Computed values

Compound & Space group & System & experiment & Method & Remark & Result \\
\hline
β-elemental tin & I41/amd, no. 141 & - & - & GFN1-xTB (tight binding) & - & lowest ω_opt(Γ) (< 0 if imaginary) -53.05 cm^-1 \\
BaN2Th & P63/mmc, no. 194 & - & - & r2SCAN+rVV10 & - & mean atomic volume 19.4 Å^3/atom \\
rock-salt CaS & Fm-3m & -1.2% uniaxial strain along [001] & - & DFT-PBE & - & hole effective mass (harmonic mean over directions) 0.492 m₀; strain-induced change in total energy 1.361 meV/atom; σ_uniaxial (tensile > 0) -1.573 GPa \\
KTl2 & Fd-3m & compare: structure & - & DFT-PBEsol & - & GGA-PBEsol atomic volume 33.27 Å^3/atom; E_f (PBEsol) -0.083 eV per atom \\
Be2MgO6Te & R-3, no. 148 & - & - & DFT-r2SCAN & - & volumetric mass density 4.63 g cm⁻³; decomposition energy ΔE_d (compound minus competing phases) 61 meV/atom; E_coh per atom 5.07 eV per atom \\
ZnRhF6 & R-3 & - & - & DFT-HSE06 & - & theoretical energy gap 2.20 eV \\
AgLuS2 & Pnma, no. 62 & - & - & r2SCAN with independent particles and HSE06's gap, at 589 nm & - & birefringence Δn at 589 nm for a photon energy below the direct gap 0.103; refractive index at 589 nm (for photon energies below the direct gap) 2.65 \\
TaNbN2 & P-6m2 & - & - & DFT-PBEsol & - & E_form -1.33 eV per atom \\
CaLiSi & Immm, no. 71 & - & - & DFT-r2SCAN & - & mean atomic volume 21.5 Å^3/atom \\
L12 Fe3Pt & Pm-3m, no. 221 & transition: Curie & - & PBE force theorem & - & force-theorem Weiss temperature 972 K; magnon bandwidth from the magnetic force theorem 266 meV; magnon stiffness calculated with the force theorem 229 meV Å² \\
B3H11Li2 & P1, no. 1 & - & - & DFT-PBE & - & theoretical energy gap 5.94 eV \\
H5Rb2Rh & P4/mmm, no. 123 & - & - & DFT-r2SCAN & - & magnetization M 0.00 μB per atom \\
zinc-blende cadmium monosulfide & F-43m, no. 216 & - & band gap = 2.4 eV (sphalerite) & DFT-PBEsol & - & theoretical smallest direct gap 0.971 eV \\
Ba2F12TaY & C222, no. 21 & uniaxially strained by +2% along [010] & - & AM05 & - & theoretical energy gap 4.76 eV \\
CrVO4-type indium orthophosphate & Cmcm, no. 63 & - & - & an independent-particle absorption spectrum (r2SCAN, shifted to G0W0's gap) & - & theoretical blueshift of the optical absorption onset from the electronic band gap 1.62 eV \\
Cs2HgNiCl6 & Fm-3m & - & - & r2SCAN+rVV10 & - & max. atomic moment 1.54 Bohr magnetons; magnetic polarization J 0.00 T; energy gain of the FM state over the most stable alternative spin configuration -62 meV per magnetic atom \\
Ba2N (dibarium nitride) & R-3m, no. 166 & P = 1 GPa & - & DFT-PBEsol & - & density of states within about 0.2 eV of the Fermi energy 0.681 states/eV per atom; mean magnitude of the group velocity on the Fermi surface 2.822 10⁵ m/s; Drude ħω_p (rms average over x, y and z) 2.352 eV; ab-plane unscreened plasma frequency 2.730 eV; c-axis Drude plasma frequency 1.301 eV; orientationally averaged ρλ figure of merit 26.73 10⁻¹⁶ Ω m² \\
CaMg2As2 & P-3m1 & - & - & DFT-PBEsol & - & lowest ω_opt(Γ) (< 0 if imaginary) 110.4 cm^-1; average lattice thermal conductivity at 300 K 5.785 W/mK; phonon thermal conductivity κ_ph in the plane normal to c at 300 K 6.031 W/mK; c-axis component of the lattice thermal conductivity tensor at 300 K 5.293 W/mK; average κ_L at 300 K (isotopically pure) 5.851 W/mK \\
La2O2(CN2) (lanthanum oxycyanamide) & P-3m1, no. 164 & - & - & DFT-r2SCAN & - & r2SCAN electronic dielectric constant 3.96 \\
2H-niobium(IV) selenide & P63/mmc, no. 194 & - & volume = 21.44 Å³/atom (diffraction) & r2SCAN+rVV10 & - & mean atomic volume 22.3 Å^3/atom \\
Cl2MnO2Sr2 & I4/mmm, no. 139 & - & - & r2SCAN+U & - & theoretical E_g (direct) 2.60 eV \\
O6PbSrTi2 & P4/mmm, no. 123 & P = 5 GPa & Pb0.5Sr0.5TiO3 (alloy): optical gap = 3.55 eV (film) & DFT-HSE06 & - & theoretical energy gap 2.66 eV \\
Ba4Cd3O4S3 & P63mc, no. 186 & - & - & DFT-HSE06 & - & theoretical energy gap 3.06 eV \\
AuPb2Rb3Sn2 & Pmmn, no. 59 & - & - & r2SCAN+rVV10 & - & E_form -0.35 eV per atom \\
AgCl2Cu & R3m, no. 160 & - & - & r2SCAN+rVV10 & - & volumetric mass density 4.97 g cm⁻³; decomposition energy ΔE_d (compound minus competing phases) 49 meV/atom; E_coh per atom 3.09 eV per atom \\
Fe13PdPr6 & I4/mcm, no. 140 & - & - & DFT-r2SCAN & 4f moments left out & magnetization M 0.00 μB per atom \\
Cr2O6ScV & R3, no. 146 & - & - & r2SCAN+rVV10 & - & E_form -2.87 eV per atom \\
La2MgGeO6 & R-3 & - & - & DFT-HSE06 & - & theoretical energy gap 6.11 eV \\
MgO (magnesium monoxide) & - & (001)-plane biaxial strain: +1.2% & - & DFT-PBEsol & - & strain-induced change in total energy 2.579 meV/atom; average in-plane stress (tensile positive) 3.625 GPa \\
D022 titanium trialuminide & I4/mmm, no. 139 & uniaxially strained by +1% along [110] & - & PW91 & - & density of states within about 0.2 eV of the Fermi energy 0.455 states/eV per atom; mean magnitude of the group velocity on the Fermi surface 4.457 10⁵ m/s \\
T′-La2O4Pd & - & - & density = 7.177 g/cm³ (powder, X-ray) & DFT-r2SCAN & - & volumetric mass density 7.16 g cm⁻³; decomposition energy ΔE_d (compound minus competing phases) 43 meV/atom; E_coh per atom 6.15 eV per atom \\
Bi5CsTe8 & C2/m, no. 12 & - & - & r2SCAN+rVV10 & - & theoretical energy gap 0.99 eV \\